Simulation summary

| Crystal | Space group | Method | Computed band gap [eV] | observed |
|---|---|---|---|---|
| orthorhombic ZnTe | Cmcm | HSE06 | 0.00 | ZnTe (zincblende, F-43m): band gap = 2.3 eV |
| orthorhombic BaWO₄ | Cmcm | PBEsol | 2.02 | - |
| trigonal Sc₂H₂ClBr₃ | P3m1 | r2SCAN | 3.13 | - |
| monoclinic C₂H₈N₁₀ | P2₁/c | HSE06 | 5.52 | - |
| triclinic BaCdAs₂O₇ | P-1 | HSE06 | 4.62 | - |
| TaRu3 | Pm-3m | LDA | 0.00 | - |
| EuBe13 | Fm-3c | r2SCAN | 0.00 | band gap = 0 eV (a metal, no gap) |
| La2Ti3VO10 | C222 | HSE06 | 0.00 | - |